Simulation summary

According to r²SCAN, BaGePd₂ (space group Pmmn) has a density of 7.43 g/cc, a signed distance to the hull of all other phases (positive above) of 23 meV per atom, a cohesive energy of 4.24 eV per atom and a density of states at the Fermi level of 0.38 per eV per atom.
According to r²SCAN, BCsSe₂ (space group C2/c) has a r2SCAN electronic dielectric constant of 4.12.
According to PBEsol, AlBN2 (space group R3m) (+0.5% uniaxial strain along [0001]) (remark: without LO-TO splitting) has a highest Γ-point phonon frequency of 1012 cm⁻¹.
According to r²SCAN, Lu2Mn3Fe (space group Ama2) has a largest atom-resolved magnetic moment of 3.52 μ_B, a net magnetization of 0.00 T, an absolute DOS spin polarization at EF of 0.0 % and a magnetic energy difference ΔE = E_other − EFM (lowest-energy other order) of -143.3 meV per magnetic atom.
At the PBEsol level, AuBi₂Sb₂ (space group Aea2) shows a density of states within about 0.2 eV of the Fermi energy of 0.430 states/eV per atom.
At the PBEsol level, AlBP₂ (space group P4̄m2) shows a density of 2.641 g/cc, a mean nearest-neighbour distance of 2.110 Å, a length of lattice vector a of 3.469 Å, a c of 5.212 Å and a P-site bond length averaged over the 4 nearest neighbours of 2.177 Å.
At the r²SCAN level, Au₃CsTe₂ (space group P3̄m1) shows an electron effective mass of 0.31 m_e.
At the r2SCAN+rVV10 level, LiSrBi (space group F-43m) shows a formation energy from the elements of -0.8 eV per atom.
At the phonons alone in r2SCAN, at 300 K level, Pd₃Se₂Tl₂ (space group R3̄m) shows a r2SCAN electron mean free path at room temperature of 3.1 nm.
At the r2SCAN+rVV10 level, Br₃Sb (space group R3̄c) shows an atomic volume of 32 Å3/atom. When Br3Sb (P212121) is measured, the volume is 34.39 Å³/atom (diffraction).
According to PBE, LiScSn (space group P6₃/mmc) has a formation energy from the elements of -0.6 eV per atom.
According to r2SCAN+D3(BJ), Sn5S7Se3 (space group P3m1) (P3m1 order with 10% unlike pairs) has an atomic volume of 24 Å3/atom.
At the MACE-MPA-0 (machine-learned potential) level, Pb₂SSe (space group P3m1) (remark: without LO-TO splitting) shows a highest Γ-point phonon frequency of 185 cm⁻¹.
At the SCAN level, δ-HfN shows a density of states within about 0.4 eV of the Fermi energy of 0.293 states/eV per atom.
At the HSE06 level, BeMgSe₂ (space group Cmmm) shows a theoretical minimum direct band gap of 3.90 eV, a density of 3.52 g/cc and a signed distance to the hull of all other phases (positive above) of 98 meV per atom.
At the LDA level, InN₂Sc (space group P4̄m2) shows a lowest zone-centre optic mode frequency (negative when imaginary) of 161.1 cm⁻¹, an orientationally averaged electronic relative permittivity εr,∞ of 6.797 and a n_avg (long-wavelength limit, mean over directions) of 2.607.
At the r²SCAN level, Co₂Ge₃Mg₃ (space group Cmcm) shows a density of 5.32 g/cc, a signed distance to the hull of all other phases (positive above) of 60 meV per atom, a cohesive energy of 3.46 eV per atom and a density of states at the Fermi level of 0.42 per eV per atom.
At the HSE06 level, double perovskite Cl₆Cs₂NaY shows a theoretical minimum direct band gap of 6.51 eV.
At the vdW-DF3-opt2 level, SeTa₂ (space group P4/nmm) shows a density of 12.98 g/cc, a signed distance to the hull of all other phases (positive above) of -9 meV per atom and a density of states at the Fermi level of 0.67 per eV per atom.
At the HSE06+D3(BJ) level, CaGaHSn (space group P3m1) shows a theoretical bandgap of 0.7 eV.
At the r2SCAN+rVV10 level, a two-dimensional (2D) nanosheet of CdCl2-type Cl₂Co (space group R3̄m) (2 ML) shows an energy of cleavage of 0.2 J/m^2.
At the rSCAN level, minrecordite C₂CaO₆Zn (remark: doubtful: it includes the strain energy of another functional's geometry) shows a ΔH_mix relative to CaCO₃ (R3̄c) and ZnCO₃ (R3̄c) of 0.503 meV per atom.
At the r²SCAN level, B₆Co₂Gd (space group Immm) shows a formation energy from the elements of -0.4 eV per atom.
According to r²SCAN, Ba₂PdPt (space group Pmma) has a density of 7.77 g/cc, a signed distance to the hull of all other phases (positive above) of -2 meV per atom, a cohesive energy of 4.21 eV per atom and a density of states at the Fermi level of 0.26 per eV per atom.